1. columbite-type tin dioxide: DFT-PBEsol average volume per atom 11.9 Å^3/atom [experimental value: SnO2 (P42/mnm): volume = 11.97 Å³/atom (diffraction)]